Computed values

## TaZrN2 [Pmc21]
DFT-PBEsol results
volume: 14 Å³/atom

## Li2 S6 Sc3 Y1 [C2/m, no. 12]
DFT (r2SCAN) results
volume: 18 Å³/atom

## Ru3 V1 [P6$_3$/mmc, no. 194]
DFT-PBEsol results
volume: 13 Å³/atom

## Bi3 Cu1 Zr5 [P6$_3$/mcm, no. 193]
DFT (r2SCAN) results
volume: 22 Å³/atom
experiment: volume = 22.81 Å³/atom (293 K, diffraction)

## C1 V2 Zr1 [P6$_3$/mmc, no. 194]
r²SCAN+SOC results
volume: 14 Å³/atom

## C$_4$H$_6$CuO$_6$ [P2$_1$/c, no. 14]
r²SCAN+rVV10 results
volume: 9 Å³/atom
experiment: volume = 9.67 Å³/atom (290 K, diffraction)

## Ir2 Np1 [R-3m, no. 166]
DFT (LDA) results
volume: 17 Å³/atom
experiment: Ir2 Np1 (Fd-3m): volume = 17.46 Å³/atom (diffraction)

## C$_{14}$H$_{34}$CuN$_4$O$_{18}$S$_2$ [P-1, no. 2]
r²SCAN+rVV10 results
volume: 9 Å³/atom

## As1 Hf1 P1 [P4/nmm, no. 129]
DFT (LDA) results
volume: 17 Å³/atom

## Hg1 Se4 Si1 Tl2 [I-42m, no. 121]
r²SCAN+rVV10 results
volume: 27 Å³/atom

## Fe1 Pd1 Sb1 [P4/nmm, no. 129]
DFT-PBEsol results
volume: 16 Å³/atom

## Mn2 Mo1 O6 [P-31m, no. 162]
DFT-PBEsol results
remark: doubtful
volume: 9 Å³/atom